First-principles data

La$_2$RuC$_4$ (Ibam) was studied in r²SCAN, where its highest vibration at Γ, without the longitudinal shift equals 1363 cm⁻¹.

gamma-tellurium(IV) oxide was studied in r²SCAN, where its highest vibration at Γ, without the longitudinal shift equals 812 cm⁻¹, its strongest Raman line between 120 and 400 cm⁻¹ equals 183 cm⁻¹, its scattering efficiency of the strongest Raman line between 120 and 400 cm⁻¹ equals 322.7 10⁻⁹ per cm and steradian, its share of the strongest Raman line between 120 and 400 cm⁻¹ in the spectrum's area equals 12 % and its scattering efficiency of all the Raman lines between 120 and 400 cm⁻¹, longitudinal ones aside equals 700.0 10⁻⁹ per cm and steradian. As measured, TeO2 (P41212) has a highest zone-centre phonon of 786 cm⁻¹ (at 85 K, by Raman scattering, on a single crystal).